Task: estimate the DFT (LDA) result for hexagonal AuLaGe in P63mc, hexagonal (-1.5% (0001) biaxial strain).
Answer: energy relative to the unstrained cell 5.528 meV/atom and mean in-plane stress, positive in tension -2.503 GPa

Q: What does DFT (r2SCAN) give for hexagonal Ga3Mo2Ti3H in P63/mcm, hexagonal?
A: The density is 7.09 g/cm³, the energy above competing phases is 15 meV/atom, the cohesive energy is 4.43 eV/atom and the states at Fermi level is 0.67 per eV per atom.

Task: estimate the PBEsol, harmonic result for hexagonal CdCsSb in P-6m2, hexagonal (element: Cs).
Answer: lowest optical phonon at Γ (negative if imaginary) by PBEsol 48 cm⁻¹, highest phonon at Γ without the LO shift by PBEsol 161 cm⁻¹, lowest phonon among the waves that double the cell (negative if imaginary) by PBEsol 30 cm⁻¹, most imaginary phonon (negative, or 0 if there is none) by PBEsol 0 cm⁻¹, top of the phonon spectrum by PBEsol 170 cm⁻¹ and mean phonon frequency by PBEsol 78 cm⁻¹

Task: estimate the DFT (r2SCAN) result for monoclinic ZnCu14B22O33 in Cm, monoclinic.
Answer: formation energy -1.9 eV/atom

Q: What does r2SCAN+U give for tetragonal CoCsO2 in I-42d, tetragonal?
A: The density is 5.20 g/cm³.

Q: What does PET-OMat-S (machine-learned potential) give for tetragonal NbVO4 in I41md, tetragonal?
A: The lowest optical phonon at the zone centre (negative if imaginary) is 70.82 cm⁻¹.

Task: estimate the r2SCAN+rVV10 result for monoclinic KSbSe2 in C2/c, monoclinic.
Answer: formation energy -0.8 eV/atom

Q: What does DFT-PBEsol give for cubic La4Sb3P in Pm-3m, cubic?
A: The volume is 32 Å³/atom.

Task: estimate the HSE06@PBE result for a (010) slab of orthorhombic NaNO2 in Imm2, orthorhombic (d_slab = 13.7 Å).
Answer: calculated smallest direct gap 3.925 eV
In experiments on bulk NaNO2 (Imm2), the optical gap is 3.14 eV (single crystal, 298 K, approximate, optical absorption edge).

Task: estimate the derived from a calculation of masses (PBEsol's bands fitted to HSE06's, with spin-orbit coupling) result for MgAl2Te4 in R-3m (carriers: electrons).
Answer: limited density-of-states mass of the electrons in HSE06 0.30 mₑ

Q: What does r2SCAN+U, with Eu²⁺ and U = 5 eV give for monoclinic Eu2HF3 in P21/m, monoclinic?
A: The position of the lowest empty 4f level by r2SCAN+U is 12.6 eV and the position of the highest filled 4f level by r2SCAN+U is 1.8 eV.

Task: estimate the r2SCAN+rVV10 result for cubic ReRb2Br6 in Fm-3m, cubic.
Answer: volume 31 Å³/atom

Q: What does DFT (r2SCAN) give for KTiF4 in Cmcm?
A: The net magnetic moment is 0.0 μB/atom.

Task: estimate the r2SCAN+rVV10 result for tetragonal W2Ta in I4/mmm, tetragonal.
Answer: formation energy -0.1 eV/atom

Q: What does WC give for cadmoselite (CdSe)?
A: The volume is 28 Å³/atom.
Measurements on it find a volume of 28.05 Å³/atom (diffraction).

Q: What does SevenNet-l3i5 (machine-learned potential) give for monoclinic PtCo2VSi2 in P21/m, monoclinic?
A: The formation energy is -0.6 eV/atom.

Task: estimate the r2SCAN+D4 result for trigonal Sc3AsO6 in P-3, trigonal.
Answer: formation energy -3.2 eV/atom

Task: estimate the r2SCAN+U result for rhombohedral CrFe2TlO6 in R3, rhombohedral.
Answer: density 7.02 g/cm³ and energy above competing phases 59 meV/atom

Q: What does DFT-PBEsol give for rhombohedral RaLiCl3 in R-3c, rhombohedral?
A: The static dielectric constant is 15.

Task: estimate the vdW-DF3-opt2 result for tetragonal CuBiNdO4 in I4mm, tetragonal (remark: 4f moments left out; the magnetic order is undecided).
Answer: largest atomic moment 0.06 μB, magnetisation 0.01 T, size of the spin polarisation at Fermi level 5 % and lead of parallel spins over the best other order 1 meV per magnetic atom

Q: What does hybrid DFT (HSE06) give for orthorhombic Pd3K2Se4 in Fmmm, orthorhombic?
A: The calculated least direct gap is 1.70 eV.

Task: estimate the DFT-PBE result for cubic Ta in Im-3m, cubic.
Answer: density of states within about 0.2 eV of the Fermi level 1.354 states/eV per atom, mean Fermi velocity 5.860 10⁵ m/s, Drude plasma energy (mean over directions) 8.694 eV and resistivity times mean free path, ρλ (mean over directions) 4.289 10⁻¹⁶ Ω m²
As measured, it has a plasma energy of 6.2 eV.

Task: estimate the DFT (r2SCAN) result for VAs in P63/mmc.
Answer: calculated band gap 0.0 eV
Experimentally, VAs (Pnma) has a band gap of 0 eV (metallic, no gap).

Task: estimate the DFT (r2SCAN) result for rhombohedral Co11Mn4Ge5 in R-3m, rhombohedral.
Answer: net magnetic moment 1.3 μB/atom